Simulation summary

compound, space group, theory, result, measured
RhNiFe₄, C2/m, DFT (r2SCAN), energy above the convex hull 46 meV per atom; cohesion energy 4.89 eV atom⁻¹; electronic density of states at the Fermi level N(E_F) 0.80 per eV per atom; bare linear specific-heat coefficient γ_b 11.28 mJ/(mol K²); crystal density 8.69 g/cm^3, -
PtSb₂, Pnnm, DFT (r2SCAN), energy above the convex hull 7 meV per atom; cohesion energy 4.11 eV atom⁻¹; electronic density of states at the Fermi level N(E_F) 0.17 per eV per atom; bare linear specific-heat coefficient γ_b 1.20 mJ/(mol K²); crystal density 10.19 g/cm^3; energy of formation including the spin-orbit interaction -0.511 eV atom⁻¹, "PtSb2 (Pa-3): density = 10.964 g/cm³ (300 K), formation enthalpy = -159.6 kJ/mol (powder, high-temperature direct synthesis calorimetry)"
W₄ZrSc, F4̄3m, DFT (r2SCAN), energy above the convex hull 37 meV per atom; cohesion energy 6.96 eV atom⁻¹; electronic density of states at the Fermi level N(E_F) 0.61 per eV per atom; bare linear specific-heat coefficient γ_b 8.70 mJ/(mol K²); crystal density 13.11 g/cm^3; energy of formation including the spin-orbit interaction -0.018 eV atom⁻¹, -
Ru2Rh2Pt, P-3m1, DFT (r2SCAN), energy above the convex hull 0.0 meV per atom; cohesion energy 5.86 eV atom⁻¹; electronic density of states at the Fermi level N(E_F) 0.95 per eV per atom; bare linear specific-heat coefficient γ_b 11.25 mJ/(mol K²); crystal density 14.34 g/cm^3; energy of formation including the spin-orbit interaction -0.031 eV atom⁻¹, -
PtY₄Te₂S, P2/m, r2SCAN+rVV10, energy above the convex hull 40 meV per atom; cohesion energy 5.64 eV atom⁻¹; electronic density of states at the Fermi level N(E_F) 0.49 per eV per atom; bare linear specific-heat coefficient γ_b 9.36 mJ/(mol K²); crystal density 6.66 g/cm^3; energy of formation including the spin-orbit interaction -1.686 eV atom⁻¹, -
Ga₃ZnNi₄Ca₂, P4̄m2, DFT (r2SCAN), energy above the convex hull 62 meV per atom; cohesion energy 3.67 eV atom⁻¹; electronic density of states at the Fermi level N(E_F) 0.51 per eV per atom; bare linear specific-heat coefficient γ_b 12.0 mJ/(mol K²); crystal density 5.99 g/cm^3, -
Sn₃InPt₄Ba₂, P4̄m2, DFT (r2SCAN), energy above the convex hull 8 meV per atom; cohesion energy 4.75 eV atom⁻¹; electronic density of states at the Fermi level N(E_F) 0.58 per eV per atom; bare linear specific-heat coefficient γ_b 13.6 mJ/(mol K²); crystal density 10.43 g/cm^3; energy of formation including the spin-orbit interaction -0.817 eV atom⁻¹, -
VNpBa₂S₆, C2/m, DFT (r2SCAN), energy above the convex hull 76 meV per atom; cohesion energy 4.93 eV atom⁻¹; electronic density of states at the Fermi level N(E_F) 0.18 per eV per atom; bare linear specific-heat coefficient γ_b 4.3 mJ/(mol K²); crystal density 5.15 g/cm^3; energy of formation including the spin-orbit interaction -1.858 eV atom⁻¹, -
RuNiLa₂B₂N₂, P4̄m2, DFT (r2SCAN), energy above the convex hull 0.0 meV per atom; cohesion energy 6.19 eV atom⁻¹; electronic density of states at the Fermi level N(E_F) 0.25 per eV per atom; bare linear specific-heat coefficient γ_b 4.72 mJ/(mol K²); crystal density 7.52 g/cm^3, -
BiSn₂Rb₂P, P3m1, r2SCAN+rVV10, energy above the convex hull 47 meV per atom; cohesion energy 2.80 eV atom⁻¹; electronic density of states at the Fermi level N(E_F) 0.03 per eV per atom; bare linear specific-heat coefficient γ_b 0.48 mJ/(mol K²); crystal density 5.06 g/cm^3; energy of formation including the spin-orbit interaction -0.344 eV atom⁻¹, -
Cu₄Y₂LaGe₄, Immm, DFT (r2SCAN), energy above the convex hull 26 meV per atom; cohesion energy 4.60 eV atom⁻¹; electronic density of states at the Fermi level N(E_F) 0.21 per eV per atom; bare linear specific-heat coefficient γ_b 5.6 mJ/(mol K²); crystal density 7.12 g/cm^3, -
InAuCa, Pnma, DFT (r2SCAN), energy above the convex hull 0.0 meV per atom; cohesion energy 3.40 eV atom⁻¹; electronic density of states at the Fermi level N(E_F) 0.38 per eV per atom; bare linear specific-heat coefficient γ_b 2.67 mJ/(mol K²); crystal density 8.15 g/cm^3; energy of formation including the spin-orbit interaction -0.783 eV atom⁻¹, -
Al₃PtCa₂, R3̄m, DFT (r2SCAN), energy above the convex hull 66 meV per atom; cohesion energy 4.12 eV atom⁻¹; electronic density of states at the Fermi level N(E_F) 0.43 per eV per atom; bare linear specific-heat coefficient γ_b 6.06 mJ/(mol K²); crystal density 5.00 g/cm^3; energy of formation including the spin-orbit interaction -0.672 eV atom⁻¹, -
Ga₂Rh₄NiSc, P4/mmm, DFT (r2SCAN), energy above the convex hull 0.0 meV per atom; cohesion energy 5.25 eV atom⁻¹; electronic density of states at the Fermi level N(E_F) 0.26 per eV per atom; bare linear specific-heat coefficient γ_b 4.88 mJ/(mol K²); crystal density 9.81 g/cm^3, -
IrCa₂Sr, Pnma, DFT (r2SCAN), energy above the convex hull 35 meV per atom; cohesion energy 3.53 eV atom⁻¹; electronic density of states at the Fermi level N(E_F) 0.55 per eV per atom; bare linear specific-heat coefficient γ_b 5.24 mJ/(mol K²); crystal density 4.92 g/cm^3; energy of formation including the spin-orbit interaction -0.235 eV atom⁻¹, -
Ag₃Pd₆Sb, P2₁/m, DFT (r2SCAN), energy above the convex hull 18 meV per atom; cohesion energy 3.78 eV atom⁻¹; electronic density of states at the Fermi level N(E_F) 0.32 per eV per atom; bare linear specific-heat coefficient γ_b 7.5 mJ/(mol K²); crystal density 11.07 g/cm^3; energy of formation including the spin-orbit interaction -0.198 eV atom⁻¹, -